First-principles data

Crystal	Space group	experiment	Functional	Result
AgSb2Te4	R3m	-	r2SCAN+rVV10	exfoliation energy 34.6 meV/Å^2; exfoliation energy without dispersion correction 15.4 meV/Å^2
C15 YIr2	-	a = 7.5 Å (diffraction)	DFT-PBEsol	density ρ 14.94 g/cm^3; average nearest-neighbor distance ⟨dNN⟩ 2.802 angstrom; unit-cell parameter a 7.494 angstrom; ⟨dNN⟩ (Ir site, 6-fold coordination) 2.649 angstrom
B19 MoPt	-	-	LDA+SOC	electronic DOS in a window of about ±0.2 eV centered on the Fermi energy 0.742 states/eV per atom; Fermi-surface average of vF 3.532 10⁵ m/s
O3-type NaVS2	-	-	hybrid DFT (HSE06)	calculated lowest direct bandgap 1.79 eV